With r2SCAN+U, we obtain for VBO4 in #152 an E_form of -2.4 eV atom⁻¹.

With r2SCAN, we obtain for CaAu2Si in #63 an E_form of -0.6 eV atom⁻¹.

Calculations on SrAuH3 in #160 with PBEsol yield an E_form of -0.4 eV atom⁻¹.

Calculations on SrPb5Si2Cl4 in #12 with PBEsol (remark: doubtful: it relaxed to a cell whose proportions differ from the given one's by over 8%) yield an E_form of -0.6 eV atom⁻¹.

With r2SCAN, we obtain for AcFe4Al8 in #139 an E_form of -0.3 eV atom⁻¹.

With LDA, we obtain for Mn2YBiO6 in #146 (remark: doubtful: it includes the strain energy of another functional's geometry) an E_form of -2.2 eV atom⁻¹.

With r2SCAN+rVV10, we obtain for ordered Ba0.5Ca0.5Se in #129 an E_form of -2.3 eV atom⁻¹.

With HSE06, we obtain for HfZrSnN in #187 (remark: doubtful: it includes the strain energy of another functional's geometry) an E_form of -1.1 eV atom⁻¹.

With r2SCAN, we obtain for TiMoFe4 in #216 an E_form of 0.0 eV atom⁻¹.

Experimentally, Sr2PbO4 (Pbam) has a formation enthalpy of -1565 kJ/mol (powder, 298.15 K, isoperibol solution calorimetry in 6M HCl). With RPA@r2SCAN, we obtain for Sr2PbO4 in I4/mmm an E_form of -2.2 eV atom⁻¹.

With r2SCAN+rVV10, we obtain for C19H14F2O5 in #2 an E_form of -0.3 eV atom⁻¹.

Calculations on CaAcTcN4 in P21/m with r2SCAN yield an E_form of -1.0 eV atom⁻¹.

With r2SCAN, we obtain for Ta4Zn3 in #191 an E_form of -0.1 eV atom⁻¹.

With OFR2, we obtain for Al2Se2Te in #109 an E_form of -0.8 eV atom⁻¹.

With LDA, we obtain for Ba2SrSc in #47 an E_form of 0.3 eV atom⁻¹.

Calculations on Sc4GeTeSe2 in #10 with r2SCAN yield an E_form of -1.5 eV atom⁻¹.